Computed values

GGA-PBEsol run on HfSiC2 (space group P3m1), +1.6% biaxial strain in the (0001) plane, other dimensions held finished: computed minimum direct band gap = 1.536 eV
RPBE run on MgO3Ti (space group R-3), in the unit cell of MnTiO3 finished: computed minimum direct band gap = 3.518 eV [experimental value: unstrained MgO3Ti (R-3): band gap = 3.7 eV (298 K)]
GGA-PBE run on w-AlN finished: computed minimum direct band gap = 4.056 eV [experimental value: band gap = 6.0 eV (direct)]
DFT-LDA run on monoclinic Cu2GeS3 finished: computed minimum direct band gap = 0.209 eV [experimental value: band gap = 1.59 eV (exciton photoluminescence)]
GW (G₀W₀@PBE) run on rock-salt CaSe, at 6 GPa finished: computed minimum direct band gap = 4.340 eV [experimental value: CaSe (Fm-3m) at ambient pressure: smallest direct gap = 4.9 eV (at an unstated temperature)]
B3LYP run on Ga2NP (space group P3m1) (remark: doubtful: the k-mesh, or the interpolation on it, may be too coarse) finished: computed minimum direct band gap = 0.478 eV
GW (G₀W₀@PBE) run on B4 MgSe finished: computed minimum direct band gap = 4.080 eV [experimental value: MgSe (zincblende, F-43m): band gap = 4.0 eV]
GW (G₀W₀@PBE) run on cubic AsB (space group F-43m), (001) in-plane biaxial strain of +3% finished: computed minimum direct band gap = 3.567 eV [experimental value: unstrained AsB (zinc blende, F-43m): smallest direct gap = 4.12 eV (300 K, spectroscopic ellipsometry)]
GW (G₀W₀@PBE) run on Al2AsGaP2 (space group I-4m2) finished: computed minimum direct band gap = 2.484 eV
mBJ run on orthorhombic tridymite (O2Si) (space group C222_1), (001) in-plane biaxial strain of +0.75% finished: computed minimum direct band gap = 8.832 eV [experimental value: unstrained O2Si (P42/mnm): optical gap = 8.75 eV (single crystal, 290 K, optical absorption threshold)]
B3LYP run on γ-BrCu, at 0.5 GPa finished: computed minimum direct band gap = 1.892 eV [experimental value: BrCu (F-43m) at ambient pressure: band gap = 2.94 eV (298 K)]
WC run on cubic perovskite BaF3Li, uniaxially strained by +2% along [001] finished: computed minimum direct band gap = 6.413 eV [experimental value: unstrained BaF3Li (Pm-3m): optical gap = 10.08 eV (single crystal, VUV absorption edge)]
PBE0@PBE run on BiClTe (space group P6_3mc) finished: computed minimum direct band gap = 2.366 eV [experimental value: band gap = 0.77 eV (an absorption edge that doping may raise slightly, at 5 K, by infrared transmission, on thin flakes)]
r²SCAN run on AlO4Ta (space group P2/c) finished: computed minimum direct band gap = 4.409 eV
GGA-PBEsol run on layered LiMoO2 (space group R-3m), (11-20) surface, 5.5 Å film (remark: doubtful: the gap is so narrow that the bands may be crossed or inverted) finished: computed minimum direct band gap = 0.149 eV
HSE06@PBE run on B1 SeSr, [001], [110] shear strain component = +2.25% finished: computed minimum direct band gap = 3.666 eV [experimental value: unstrained SeSr (NaCl structure, Fm-3m): smallest direct gap = 4.47 eV (2 K, at X)]
PBE0 run on Al3P2As (space group P3m1), +1.5% uniaxial strain along [0001], other dimensions held finished: computed minimum direct band gap = 3.958 eV
DFT-LDA run on Au6CdSe6Zr (space group R3), (0001) in-plane biaxial strain of +0.75% finished: computed minimum direct band gap = 0.635 eV
DFT-LDA run on La2O2Se (space group P-3m1), uniaxially strained by +0.75% along [0001] finished: computed minimum direct band gap = 2.545 eV
HSE03 run on zinc-blende ZnS (space group F-43m) finished: computed minimum direct band gap = 3.243 eV [experimental value: band gap = 3.7 eV (295 K, optical transmission)]
r²SCAN+SOC run on InN2Sc (space group P3m1) finished: computed minimum direct band gap = 1.860 eV
mBJ run on beta-N3Na, uniaxially strained by +1% along [0001] finished: computed minimum direct band gap = 5.677 eV
GGA-PBE run on hexagonal H3LaO3 finished: computed minimum direct band gap = 3.656 eV
HSE run on Li2O (space group Fm-3m), -1% biaxial strain in the (001) plane finished: computed minimum direct band gap = 7.273 eV